DFT results

crystal; symmetry; method; remark; result; expt.
PbMoCl6; C2/c; r2SCAN+U+rVV10; -; volume 25.6 Å3/atom; -
TlMoBr6; P-1; r2SCAN+U+rVV10; -; "mean net atomic charge of Tl from Bader analysis 1.11 e; mean net atomic charge of Mo from Bader analysis 1.56 e; mean net atomic charge of Br from Bader analysis -0.44 e"; -
KEu(CO3)2; C2/c; r²SCAN; -; "width of the fully spin-polarized energy window below the VBM 0.30 eV; opposite-spin conduction band edge above the CBM 4.04 eV"; -
Co2B on ZnO(10-10); -; r2SCAN with HSE06 band edges; this method failed its lab check; "electron barrier height -0.07 eV; hole barrier height 2.57 eV"; -
BiSn3Te4; R-3m; r2SCAN+rVV10; -; "dip position in the reflection spectrum 520 nm; dip reflectance 72 %"; -
TiPd; P4/mmm; r²SCAN; -; volume 15.4 Å3/atom; TiPd (Pm-3m): volume = 16.08 Å³/atom (diffraction)
Cs2AuHgCl; P4/nmm; r2SCAN+rVV10 shifted to the HSE06 gap; -; "refractive index n (λ → ∞) 2.81; electronic part of the relative permittivity (εel) 7.89; index of refraction at 589 nm 2.86; long-wavelength refractive-index anisotropy 0.367; Δn at 589 nm 0.855; direct absorption edge (α = 1 μm⁻¹) 1.32 eV"; -
6H-CaAlSi; -; r²SCAN; "In frozen waves, with the same functional and other k-points, the mode nearest to the one at 30 cm⁻¹ lies at 45, so that frequency is doubtful; In frozen waves, with the same functional and other k-points, the mode nearest to the one at 31 cm⁻¹ lies at 45, so that frequency is doubtful"; "pressure coefficient of the highest-frequency mode 6.9 cm-1/GPa; mode Grüneisen parameter γ(ω_max) 0.82; smallest Gruneisen parameter of phonon modes at 50 cm-1 and above 0.82; B 54 GPa"; -
ZrTiSb2; P2_1; r²SCAN; -; DOS at the Fermi level (SOC included) 0.49 per eV per atom; -
Tl2MgSn2S6; C2/m; r2SCAN+rVV10; -; "mean Bader atomic volume of thallium 30.3 Å³; mean Bader atomic volume of magnesium 5.8 Å³; mean Bader atomic volume of tin 14.5 Å³; mean Bader atomic volume of sulfur 28.5 Å³"; -
Ba2Mg17; R-3m; r²SCAN; -; "occupation n_5p per Ba atom 6.0; Ba 5p-band center vs. EF (occupied states) -13.78 eV"; -
K4CuP2S8; P-1; r2SCAN+rVV10; -; CBM effective mass 23.00 m_e; -